In2GaCrCl6 (space group R-3) / r²SCAN+U+rVV10 / enthalpy of formation: -1.08 eV per atom
NiCF6 (space group P21, #4), spin-paired calculation / r²SCAN+rVV10 / enthalpy of formation: -1.60 eV per atom
FeCu (space group P4/mmm, #123) / LDA / enthalpy of formation: 0.18 eV per atom [measured: FeCu (alloy, Fm-3m): formation enthalpy 25.99 kJ/mol (DSC heat of decomposition into Fe and Cu)]
YPd2Au4 (space group I4/mmm, #139) / r²SCAN / enthalpy of formation: -0.50 eV per atom
ordered Sr0.5Ca0.5Cl2 (space group P4/mmm, #123), 1/1 superlattice / GGA-PBEsol / enthalpy of formation: -2.50 eV per atom
GaAl2N3 (space group Cmc21, #36) / r²SCAN+rVV10 / enthalpy of formation: -1.35 eV per atom
ordered LaSe0.75S1.25 (space group P1, #1) / GGA-PBEsol / enthalpy of formation: -1.88 eV per atom
Ca2Pt3Zn (space group R-3m, #166) / r²SCAN / enthalpy of formation: -0.98 eV per atom